Computed values

| compound | space group | case | method | remark | result | experiment |
|---|---|---|---|---|---|---|
| Y3Si3F2 | Cmcm | - | r²SCAN+rVV10, from the Fermi surface | - | mean free-carrier plasma frequency ω_pl 2.63 eV | - |
| Y2ZrO5 | P21/c | - | a learned potential, harmonic, on a structure that the potential relaxed and DFT didn't | - | wavenumber of the lowest-lying q = 0 optical phonon computed with an ML potential (negative for an unstable mode) 82 cm-1; highest Γ-point phonon frequency without LO-TO splitting (machine-learning potential) 759 cm-1; lowest vibrational wavenumber among modes that double the unit cell (machine-learned force field, negative when imaginary) 50 cm-1; imaginary soft-mode frequency from an ML potential (most negative value, 0 if none) 0 cm-1; phonon ω_max (MLIP) 791 cm-1; first moment of the normalised phonon DOS from a machine-learned potential 339 cm-1 | - |
| ordered Hg0.5Cd0.5Te | P-4m2, tetragonal | - | r²SCAN+rVV10 | - | compression modulus 43 GPa | - |
| TcAs | Pnma, orthorhombic | - | r2SCAN | - | compression modulus 202 GPa | - |
| CdI2 | - | two-dimensional crystal | PBE+D3(BJ) | - | unit-cell parameter a 4.242 Å; nearest-neighbor distance averaged over all atoms 3.006 Å; thickness d from the bottommost to the topmost atom 3.484 Å | - |
| AgAl | P-3m1, trigonal | - | SevenNet-l3i5 (machine-learned potential) | without LO-TO splitting | highest Γ-point phonon frequency 284 cm-1 | - |
| B2 RuAl | Pm-3m, cubic | - | PBEsol | - | unit-cell parameter a 2.976 Å; density ρ 8.068 g/cc; nearest-neighbor distance averaged over all atoms 2.577 Å; Ru–neighbour distance averaged over the 8 closest atoms 2.577 Å | a = 2.992 Å (quoted from Fleischer et al.), density 7.95 g/cm³ (B2) |
| ScInN2 | P-4m2 | +1.2% uniaxial strain along [001] | PBEsol | - | lowest q = 0 optical phonon frequency ν_opt (minus sign if imaginary) 157.2 cm-1; isotropic average of the lattice thermal conductivity tensor at 300 K 54.97 W/m-K; lattice contribution to the thermal conductivity normal to the c axis at 300 K 64.06 W/m-K; lattice contribution to the c-axis thermal conductivity at 300 K 36.78 W/m-K; isotropic average of the lattice thermal conductivity tensor at 300 K in the absence of isotopic disorder 55.26 W/m-K | - |
| vacancy-ordered double perovskite K2HfCl6 | - | - | r2SCAN | - | high-frequency dielectric constant ε_∞ (r2SCAN) 2.88 | - |
| Sc2W3Os | R-3m | - | r2SCAN | - | magnetic moment per atom 0.00 μB/atom | - |
| MnO | P4_2/mnm, tetragonal | - | r²SCAN+U | - | current spin polarization along the optimal direction 0.0 %; maximum altermagnetic spin splitting 0.00 eV; average altermagnetic spin splitting 0.000 eV; E(lowest non-altermagnetic order) − E(lowest altermagnetic order) -3.6 meV per magnetic atom | - |
| In2AlAs2Sb | I-4m2, tetragonal | - | PBEsol | - | lowest q = 0 optical phonon frequency ν_opt (minus sign if imaginary) 38.30 cm-1 | - |
| K2MgPb | P4/nmm, tetragonal | - | r2SCAN | - | density ρ 2.93 g/cc; decomposition energy ΔE_d (compound minus competing phases) 17 meV per atom; atomization energy per atom 1.76 eV per atom; electronic DOS g(E_F) 0.68 per eV per atom | - |
| Fe8Ge3O16 | P1 | - | r²SCAN+U | - | volume per atom 10.8 Å³/atom | - |
| NiCuAl2 | P4/mmm, tetragonal | - | PBEsol | - | lowest q = 0 optical phonon frequency ν_opt (minus sign if imaginary) 152.5 cm-1; ab-plane electron-phonon resistivity at 300 K 5.857 μΩ·cm; phonon-limited resistivity along the c axis at 300 K 6.422 μΩ·cm; electron-phonon coupling constant λ 0.236; electronic mean free path at T = 300 K 21.75 nm | - |
| MoVC | P3m1, trigonal | in the unit cell of TaVC | r2SCAN | - | ab-plane electron-phonon resistivity at 300 K 16.90 μΩ·cm; phonon-limited resistivity along the c axis at 300 K 13.20 μΩ·cm; electron-phonon coupling constant λ 0.357; electronic mean free path at T = 300 K 6.628 nm | - |
| TaZrC2 | P-6m2, hexagonal | - | SevenNet-l3i5 (machine-learned potential) | - | volume per atom 12.7 Å³/atom | - |
| AgSb2Se3Cl | P21/m | - | HSE06 with spin-orbit coupling | - | calculated VBM–CBM gap 1.22 eV | - |
| BN | Fmm2 | -0.5% biaxial strain in the (010) plane | rev-vdW-DF2 | - | unit-cell parameter a 2.501 Å; unit cell dimension b 6.595 Å; lattice constant c 4.326 Å; density ρ 2.310 g/cc; nearest-neighbor distance averaged over all atoms 1.443 Å; shortest bond length from N to its first coordination sphere 1.443 Å | unstrained BN (cubic (β), F-43m): density 3480 kg/m³ |
| Nb3Re3Si2C | P-62m, hexagonal | - | r2SCAN | - | ΔE_f -0.36 eV per atom | - |
| Na2O | Fm-3m | - | PET-MAD-S 1.6+D3(BJ) (machine-learned potential) | doubtful | isotropic average of the lattice thermal conductivity tensor at 300 K 11.21 W/m-K; isotropic average of the lattice thermal conductivity tensor at 300 K in the absence of isotopic disorder 11.22 W/m-K | - |
| CsInO2 | I-42d | - | r²SCAN+rVV10 | - | magnetic moment per atom 0.00 μB/atom | - |
| LiCuS | P6_3/mmc, hexagonal | - | r²SCAN+rVV10 | - | volume per atom 14.5 Å³/atom | - |
| Cd3SCl4 | R3m, rhombohedral | start: r²SCAN | GW (G₀W₀@r²SCAN) | - | calculated VBM–CBM gap 3.40 eV | - |
| Ni5AuZn6 | Pmmm, orthorhombic | - | PET-OMat-S (machine-learned potential) | - | lowest q = 0 optical phonon frequency ν_opt (minus sign if imaginary) 83.04 cm-1 | - |
| SnS2 | - | sheet, two layers, parallel, S over Sn | LDA | - | calculated VBM–CBM gap 1.14 eV | - |
| Heusler Ni2TiGa | - | - | r2SCAN | - | density ρ 7.87 g/cc; decomposition energy ΔE_d (compound minus competing phases) -42 meV per atom; atomization energy per atom 4.76 eV per atom; electronic DOS g(E_F) 0.84 per eV per atom | - |
| half-Heusler HfPtGe | F-43m, cubic | - | MACE-MPA-0 (machine-learned potential) | without LO-TO splitting | highest Γ-point phonon frequency 170 cm-1 | - |
| ordered Hf0.5Ti0.5N | P4/nmm, tetragonal | superlattice period 2 + 2 | PBEsol | - | ΔE_f -1.87 eV per atom | - |
| Ba2FeWO6 double perovskite | Fm-3m, cubic | - | r2SCAN | - | site magnetic moment (max.) 3.64 μB; J_s 0.35 T; absolute spin polarisation at the Fermi level 100 %; energy gain of the FM state over the most stable alternative spin configuration 11 meV per magnetic atom | Ba2FeWO6 (I4/m): ordered moment 3.49 μB (for Fe, 10 K, neutron powder diffraction) |
| B2NP | Amm2, orthorhombic | ε = -4.5% along [100], all other strain components zero | r²SCAN+rVV10 | - | ΔE vs. the undeformed cell 37.04 meV per atom; uniaxial stress σ (positive in tension) -25.74 GPa | - |
| Ho2O3 | R-3c, rhombohedral | - | r2SCAN | - | volume per atom 14.2 Å³/atom | Ho2O3 (Ia-3): volume 14.80 Å³/atom (diffraction) |